Simulation summary

| Crystal | Symmetry | Case | Functional | Remark | Formation energy [eV per atom] | lab value |
|---|---|---|---|---|---|---|
| Na$_2$CdSn | #194 | - | DFT (r2SCAN) | - | -0.29 | - |
| Ni$_2$O(PO$_4$) | #62 | - | r²SCAN+U | - | -1.73 | - |
| K$_2$MgSn$_2$S$_6$ | #12 | - | r²SCAN+rVV10 | - | -1.08 | - |
| B2 CoAl | Pm-3m | - | LAK | - | -0.41 | formation enthalpy = -26.4 kcal/mol (298 K) |
| CuOsF$_6$ | #148 | - | DFT (r2SCAN) | - | -1.87 | - |
| C$_{10}$H$_8$Cl$_2$N$_2$OPb | #5 | - | r²SCAN+rVV10 | - | -0.18 | - |
| Ag$_2$HgSiSe$_2$Te$_2$ | #8 | Cm site ordering, fraction of unlike pairs = 50% | DFT (r2SCAN) | - | -0.21 | - |
| MgCu$_4$Ge | #216 | - | DFT (r2SCAN) | - | -0.03 | - |
| C15 NbCr$_2$ | - | - | vdW-DF3-opt2 | - | -0.03 | formation enthalpy = -8.701 kJ/mol (drop solution calorimetry) |
| ZrNi$_4$Sn | #216 | - | DFT (r2SCAN) | - | -0.36 | - |
| Al7TiV7BO28 | P1 | - | hybrid DFT (HSE06) | - | -2.77 | - |
| ZrSnSe$_4$ | #36 | ultrathin sheet, thickness 1 layer | r²SCAN+D3(BJ) | - | -0.88 | - |
| MgAs4O8 | P-1 | - | r²SCAN+D3(BJ) | doubtful: it relaxed to a cell whose proportions differ from the given one's by over 8% | -1.41 | - |
| Sc$_3$AlSi$_2$ | #71 | - | DFT (r2SCAN) | - | -0.72 | - |
| TiAgZn$_2$ | #123 | - | DFT (r2SCAN) | - | -0.15 | - |
| fluorite-type AuGa$_2$ | - | - | BLYP | - | -0.27 | - |